Simulation summary

Formula & Symmetry & Case & Method & Remark & Result & lab value \\
\hline
bct Sn & I4/mmm & - & r2SCAN meta-GGA & - & bulk modulus 50 GPa & bulk modulus 56.65 GPa (body-centered tetragonal, high-pressure phase, extrapolated to zero pressure, diamond anvil XRD) \\
orthorhombic HgCu$_{2}$GeSe$_{2}$S$_{2}$ & Fmm2 & electrons as charge carriers & HSE06 with spin–orbit coupling & - & max. power factor/τ (T = 300 K) 1.8 ×10¹⁰ W/(m K² s); max. power factor/τ (T = 600 K) 7.4 ×10¹⁰ W/(m K² s); max. power factor/τ (T = 900 K) 16 ×10¹⁰ W/(m K² s) & - \\
tetragonal GaNi$_{2}$Ti$_{2}$Sb & I-42d & C$_\text{Sb}$ center & r2SCAN with HSE06 band edges & further charges may be stable & zero-phonon line energy E$_{ZPL}$ for capture of an electron by the defect with charge 0 0.55 eV; E$_{rel}$ (e⁻ capture at q = 0) 0.36 eV; mean phonon energy E$_{ph}$ for capture of an electron by the 0 charge state 20 meV; lower bound on the HR factor for electron capture at charge 0 17.6; classical barrier height E$_{b}$ for radiationless electron capture at defect charge 0 0.03 eV & - \\
Zr6RhBi2 & P-62m & (0001) surface, ending in Zr3Rh over Zr3Bi2 & r2SCAN meta-GGA & - & work function φ 3.42 eV & - \\
orthorhombic SiC & Pbca & (100) surface, slab: large & r2SCAN meta-GGA & - & E$_{ad}$ of H using r²SCAN -0.71 eV & - \\
orthorhombic Ag$_{5}$IrSc$_{6}$ & Immm & - & r2SCAN meta-GGA & - & bare conduction-electron plasma energy E$_{p}$ 4.20 eV; lowest principal unscreened plasma frequency 3.53 eV; lowest plasmon energy ħω_pl 11.43 eV; −Re(ε)/Im(ε) at a wavelength of 633 nm 0.35; percentage of solar radiation absorbed by an opaque slab 42 %; light transmittance τ$_{v}$ of a 10 nm layer 49 % & - \\
rhombohedral Np$_{3}$ScRb$_{4}$Te$_{8}$ & R-3m & - & r2SCAN+rVV10 & - & local magnetic moment on Sc 0.03 μB; local magnetic moment on Np 3.85 μB & - \\
trigonal Hf$_{10}$Ge$_{7}$ & P-31m & - & r2SCAN meta-GGA & - & mean atomic volume 18.7 Å^3/atom & - \\
monoclinic W$_{2}$NbTi$_{3}$C$_{6}$ & C2/m & - & GGA-PBEsol & - & mean atomic volume 10.2 Å^3/atom & - \\
post-perovskite Al$_{2}$O$_{3}$ & - & - & r2SCAN meta-GGA & - & electron Fröhlich parameter α$_{e}$ 2.22; stabilisation energy of the electron polaron 191 meV; electron polaron mass 0.58 mₑ; valence-band Fröhlich constant 4.67; h⁺ polaron binding energy 423 meV; average LO phonon energy 84 meV & - \\
monoclinic Rh$_{2}$FeSe$_{4}$ & C2/m & (100) surface, terminated by half a layer of Fe, with 2 Se beneath & r2SCAN meta-GGA & - & Fe surface-atom displacement along the outward normal, referenced to the slab center -0.39 Å & - \\
orthorhombic CrPdO$_{4}$ & Cmmm & - & r2SCAN meta-GGA & - & mean atomic volume 10.0 Å^3/atom & - \\
trigonal MgBaO$_{2}$ & P3$_{1}$21 & - & r2SCAN meta-GGA & - & constant-volume specific heat capacity at 298 K 0.423 kJ/(kg K) & - \\
TiTaNb2Mo & P21/m & - & r2SCAN meta-GGA & metallic, and in good metals electrons carry most of the heat & bulk-to-shear modulus ratio 2.96; P-wave velocity V$_{P}$ 5.21 km s⁻¹; speed of sound (transverse waves) 2.51 km s⁻¹; average sound velocity 2.82 km s⁻¹; Debye temperature 325 K; minimum lattice contribution to the thermal conductivity 0.85 W/(m·K) & - \\
hexagonal Al$_{2}$Co & P-62m & - & r2SCAN meta-GGA & - & Co 3d PDOS at E$_{F}$ (states/eV/Co atom) 0.46; Al 3p PDOS at E$_{F}$ (states/eV/Al atom) 0.19 & - \\
CaMgCo2Cu2 & Imm2 & double counting: fixed, bands: pbesol, kelvin: 600 & PBEsol+DMFT at 600 K with a fixed double counting, paramagnetic & - & DMFT-calculated electronic gap of the paramagnet 0.0 eV; DFT+DMFT mass enhancement factor 2.13; DMFT-calculated electronic heat capacity coefficient per f.u. 54.9 mJ/(mol K²); largest long-time local moment (z component, paramagnetic DMFT) 0.77 μB; largest DMFT instantaneous local moment m$_{inst}$ along the spin quantisation axis 1.50 μB & - \\
baddeleyite-type HfO$_{2}$ & - & nearest-neighbor Sr$_\text{Hf}$–F$_\text{O}$ pair & HSE06 hybrid DFT & at or just beyond a band edge in HSE06 & transition level ε(−1/−2) measured from the VBM 5.76 eV; transition level ε(−1/−2) measured down from the CBM -0.07 eV & - \\
monoclinic Al$_{7}$P$_{2}$Bi$_{3}$Sb$_{2}$ & Cm & - & r2SCAN meta-GGA & - & electron band mass 0.14 mₑ & - \\
triclinic SrGeO$_{3}$ & P-1 & C$_\text{O}$ center, Wyckoff 2i, x = 0.31, y = 0.63, z = 0.67, growth conditions giving the defect its lowest formation energy & r2SCAN with HSE06 band edges & further charges may be stable & formation energy E$_{f}$ of the defect with charge +4 for a Fermi level at the top of the valence band -4.70 eV; formation energy E$_{f}$ of the defect with charge +3 for a Fermi level at the top of the valence band -2.67 eV; formation energy E$_{f}$ of the defect with charge +2 for a Fermi level at the top of the valence band -1.46 eV; formation energy E$_{f}$ of the defect with charge +1 for a Fermi level at the top of the valence band 1.41 eV; formation energy E$_{f}$ of the defect with charge 0 for a Fermi level at the top of the valence band 4.33 eV; formation energy E$_{f}$ of the defect with charge -1 for a Fermi level at the top of the valence band 7.22 eV & - \\
tetragonal Bi$_{2}$Ba$_{5}$OTe & P4/mmm & electrons as charge carriers & r2SCAN with spin–orbit coupling & The undoped crystal's own electrons and holes change the coefficient by 10 μV/K or more up to 10¹⁹ per cm³ at 600 K and up to 10¹⁹ at 900 K, and the second set's often at heavier doping and lower temperature too. Those values, of which some even have their sign reversed, hang on the gap, and on giving electrons and holes the same relaxation time. r2SCAN usually makes a gap too narrow & S at carrier concentration 1e+18 cm⁻³ and T = 600 K -64 μV/K; S at carrier concentration 1e+19 cm⁻³ and T = 600 K -236 μV/K; S at carrier concentration 1e+20 cm⁻³ and T = 600 K -125 μV/K; S at carrier concentration 1e+21 cm⁻³ and T = 600 K -74 μV/K & - \\
Sc2PtPd & - & (110) film, about 9 Å thick & HISS+SOC & - & calculated band gap 0.00 eV & - \\
trigonal HfFe$_{2}$Ba$_{3}$O$_{8}$ & P-3m1 & - & HSE06 hybrid DFT & - & calculated band gap 4.17 eV & - \\
orthorhombic Ge$_{3}$Si$_{7}$ & Imm2 & uniaxial strain ∥ [010]: +0.5% & SevenNet-l3i5 (machine-learned potential) & without LO-TO splitting & highest optical phonon frequency at Γ 441 1/cm & Ge3Si7 (alloy, Fd-3m): highest zone-centre phonon 499 cm⁻¹ (film, Raman) \\
Nb9O21(PO4) & C2 & - & r2SCAN meta-GGA & - & V$_{zz}$ at the P nucleus 1.78 ×10²¹ V/m²; electric field gradient asymmetry η at the phosphorus nucleus 0.00 & - \\